First-principles data

[PBEsol] antifluorite Na2S (space group Fm-3m), at 6 GPa: volume = 19.8 Å³ per atom; vs expt.: Na2S (Fm-3m) at ambient pressure: volume 23.39 Å³/atom (diffraction)
[r²SCAN+rVV10] NaBe4P3 (space group Cmcm) (remark: without LO-TO splitting): highest zone-center phonon = 629 cm⁻¹
[PBEsol] monoclinic zirconium(IV) oxide (space group P21/c) (remark: without LO-TO splitting): highest zone-center phonon = 738 cm⁻¹; vs expt.: highest zone-centre phonon 753 cm⁻¹ (monoclinic, powder, Raman spectroscopy)
[PET-OMat-S (machine-learned potential)] KCuTe (space group P4/nmm): volume = 27.6 Å³ per atom; vs expt.: KCuTe (P63/mmc): volume 28.57 Å³/atom (diffraction)
[r2SCAN] LaCuW2O8 (space group P-1): density = 6.93 g/cm³, energy above competing phases = 23 meV/atom, cohesive energy = 6.31 eV/atom
[PBEsol] delafossite CuGaO2 (space group R-3m), +1.2% uniaxial strain along [0001]: mean transverse strain = -0.370 %
[r2SCAN] rock-salt indium(II) selenide: density = 6.39 g/cm³, cohesive energy = 3.01 eV/atom, states at Fermi level = 0.511 per eV per atom; vs expt.: InSe (phase not stated): density 5.55 g/cm³
[HSE06@PBE] Cs2CdSeSO6 (space group R3m): calculated band gap = 4.87 eV
[r2SCAN] spinel Y2CdS4 (space group Fd-3m): density = 3.90 g/cm³, energy above competing phases = -2 meV/atom, cohesive energy = 4.97 eV/atom; vs expt.: density 3.94 g/cm³ (spinel, X-ray density)
[r2SCAN] sulvanite-type copper tantalum selenide (space group P-43m): magnetic moment = 0.00 μB per atom
[PBE] NbPtP (space group P-6m2): density = 11.05 g/cm³, energy above competing phases = 286 meV/atom, cohesive energy = 5.90 eV/atom, states at Fermi level = 0.25 per eV per atom
[r2SCAN] CsBi (space group P4/mmm): calculated band gap = 0.00 eV